DFT results

According to DFT-PBE, CoTaP (Pnma, orthorhombic) (no spin) has an atomic volume of 12.7 Å3/atom.

Experiment gives unstrained Cu3Pd (Pm-3m) a volume of 12.56 Å³/atom (diffraction). According to DFT-r2SCAN, L12 Cu₃Pd (-0.8% biaxial strain in the (001) plane) has an atomic volume of 12.3 Å3/atom.

At the DFT-PBEsol level, SnSi3 (P3m1) (-2% biaxial strain in the (0001) plane) shows a K_0 of 84 GPa.

At the SevenNet-0 (machine-learned potential) level, Ti₂HfC₃ (P3̄m1, trigonal) shows a softest optical mode frequency at q = 0 (negative if unstable) of 131.9 cm⁻¹.

According to at 0 K, r²SCAN+rVV10, Ca3PbTi4O12 (Pm) has a largest linear electro-optic coefficient at constant strain of 51.52 pm/V, a constant-strain EO figure of merit n³r in the most favorable direction of 730.0 pm/V and a highest ratio of constant-strain n³r to relative permittivity along the field of 7.03 pm/V.

At the r²SCAN+D3(BJ)-ATM level, Ti₂ZrBa₃O₉ (Amm2, orthorhombic) (+1% biaxial strain in the (001) plane) shows a calculated VBM–CBM gap of 2.50 eV.

According to PET-MAD-S 1.6 (machine-learned potential), AlScAs₂ (P3m1, trigonal) has a G_H of 12.08 GPa, a Hill Young's modulus E_H of 34.03 GPa, a stiffness matrix element C11 of 86.40 GPa, a stiffness matrix element C12 of 45.28 GPa, a stiffness matrix element C13 of 48.44 GPa and a stiffness matrix element C33 of 99.29 GPa.

Experiment gives Si0.5Ge0.5 (alloy, amorphous) an optical gap of 1.43 eV (film, hydrogenated a-Si,Ge:H, about 50 at.% Ge, magnetron sputtered, Tauc plot). According to GW (G0W0 from PBE), zinc-blende Si₀.₅Ge₀.₅ (at 0.5 GPa) has a calculated VBM–CBM gap of 1.00 eV.